{"compound": "Cs6HBr2Cl3", "space_group": "C2/m", "method": "r2SCAN+rVV10", "hull distance [meV per atom]": 49, "crystal binding energy relative to isolated atoms [eV/atom]": 3.02, "density ρ [g cm⁻³]": 3.49}
{"compound": "MgCd2UO6", "space_group": "P21/c", "method": "r2SCAN meta-GGA", "energy separation between the two highest valence bands [eV]": 0.09}
{"compound": "AlSb", "space_group": "F-43m", "method": "PBEsol+SOC", "cell volume per atom [Å³/atom]": 29.4, "observed": "volume 28.86 Å³/atom (diffraction)"}
{"compound": "Ca2CuAuO4", "space_group": "P4/mmm", "method": "r2SCAN meta-GGA", "lowest ω_opt(Γ) (< 0 if imaginary) [1/cm]": -84.75}